- Zr$_{4}$FeNi (P4/mmm): PET-OMat-S (machine-learned potential) lowest optical phonon frequency at Γ (imaginary shown as negative) 49.25 cm-1
- Cd$_{6}$S$_{2}$Te$_{3}$Se (Cm): GGA-PBEsol lowest optical phonon frequency at Γ (imaginary shown as negative) 23.94 cm-1
- GeSSe (P2$_{1}$/m): rev-vdW-DF2 lowest optical phonon frequency at Γ (imaginary shown as negative) 81.66 cm-1
- Ba$_{3}$SSe$_{2}$ (P$\bar{3}$m1): MACE-MPA-0+D3(BJ) (machine-learned potential) lowest optical phonon frequency at Γ (imaginary shown as negative) 62.71 cm-1
- MgCd$_{3}$Hg$_{2}$Te$_{6}$ (P3m1), uniaxial [1$\bar{1}$00] strain of +1.2%: r2SCAN meta-GGA lowest optical phonon frequency at Γ (imaginary shown as negative) 16.28 cm-1
- CaHf$_{2}$Ir$_{2}$ (I4/mmm): MACE-MPA-0 (machine-learned potential) lowest optical phonon frequency at Γ (imaginary shown as negative) 83.52 cm-1
- Lu3H3I2ClBr3 (Cm): PET-OMat-S+D3(BJ) (machine-learned potential) lowest optical phonon frequency at Γ (imaginary shown as negative) 78.72 cm-1
- Ag3CoAl4 (P4/mmm): HSE06 hybrid DFT lowest optical phonon frequency at Γ (imaginary shown as negative) 45.73 cm-1
- ScZrP2 (R-3m): GGA-PBEsol lowest optical phonon frequency at Γ (imaginary shown as negative) 180.9 cm-1
- Y$_{2}$CoZnC (P4/mmm): PET-OMat-S (machine-learned potential) lowest optical phonon frequency at Γ (imaginary shown as negative) 56.90 cm-1
- gallium(III) antimonide, biaxial ε$_{∥}$ = +0.8%, (111) plane: r2SCAN meta-GGA lowest optical phonon frequency at Γ (imaginary shown as negative) 218.8 cm-1, average κ$_{L}$ at 300 K 34.53 W/m-K, 300 K lattice thermal conductivity (LTC) transverse to the c axis 33.82 W/m-K, κ$_{ph}$ ∥ c at 300 K 35.95 W/m-K, average κ$_{L}$ at 300 K (isotopically pure) 35.38 W/m-K [observed: GaSb (F-43m): thermal conductivity = 36 W/(m K) (1.5e+17 carriers per cm³, 300 K, p-type); unstrained GaSb (cubic, F-43m): thermal conductivity = 0.35 W/(cm K) (298 K); unstrained GaSb (zincblende, F-43m): thermal conductivity = 0.33 W/(cm K), or 33 W/(m K)]
- Cd$_{2}$PdPtH$_{8}$ (C2/m): GGA-PBEsol lowest optical phonon frequency at Γ (imaginary shown as negative) -105.2 cm-1
- NbRh (P4/mmm), +1.6% biaxial strain in the (100) plane, other dimensions held: GGA-PBEsol lowest optical phonon frequency at Γ (imaginary shown as negative) 143.8 cm-1
- Cd$_{4}$HgS$_{5}$ (R3m), external pressure of 8 GPa: Stillinger-Weber (force field) lowest optical phonon frequency at Γ (imaginary shown as negative) 45.72 cm-1
- BaAuGa$_{2}$Al (I$\bar{4}$m2): HSE06 hybrid DFT lowest optical phonon frequency at Γ (imaginary shown as negative) 40.52 cm-1
- In$_{2}$Al$_{2}$N$_{3}$P (Cm): r2SCAN meta-GGA lowest optical phonon frequency at Γ (imaginary shown as negative) 90.68 cm-1
- Au2AgGa2 (P-3m1): r2SCAN meta-GGA lowest optical phonon frequency at Γ (imaginary shown as negative) 47.19 cm-1
- epsilon-indium(II) selenide, +2.4% [0001] uniaxial strain, lateral dimensions fixed: PET-OMAD-S+D3(BJ) (machine-learned potential) lowest optical phonon frequency at Γ (imaginary shown as negative) 20.47 cm-1
- Sr$_{2}$IrRhN$_{2}$ (Pmmm): HISS lowest optical phonon frequency at Γ (imaginary shown as negative) 70.86 cm-1
- dilithium oxide (Fm$\bar{3}$m), biaxial ε$_{∥}$ = +0.8%, (110) plane: r2SCAN meta-GGA lowest optical phonon frequency at Γ (imaginary shown as negative) 438.5 cm-1, average ε$_{∞}$ 2.738, directionally averaged long-wavelength refractive index 1.655 [observed: unstrained Li2O (Fm-3m): electronic permittivity = 2.68 (infrared reflectivity), refractive index = 1.644 (at 589.3 nm, 293 K)]
- Mg$_{2}$H$_{2}$O$_{3}$ (P$\bar{3}$m1), uniaxial [11$\bar{2}$0] strain of -3%: PET-OMAD-S+D3(BJ) (machine-learned potential) lowest optical phonon frequency at Γ (imaginary shown as negative) -49.32 cm-1
- Rh$_{7}$Co (Fm$\bar{3}$m): GGA-PBEsol (remark: not the ground state) lowest optical phonon frequency at Γ (imaginary shown as negative) 116.7 cm-1
- Y$_{3}$Ru$_{2}$Au (P4/mmm), uniaxial [100] strain of -1.5%: r2SCAN meta-GGA lowest optical phonon frequency at Γ (imaginary shown as negative) 58.29 cm-1
- In3AlAs4 (R3m): GGA-PBEsol lowest optical phonon frequency at Γ (imaginary shown as negative) 35.62 cm-1, average κ$_{L}$ at 300 K 15.31 W/m-K, 300 K lattice thermal conductivity (LTC) transverse to the c axis 17.40 W/m-K, average κ$_{L}$ at 300 K (isotopically pure) 15.33 W/m-K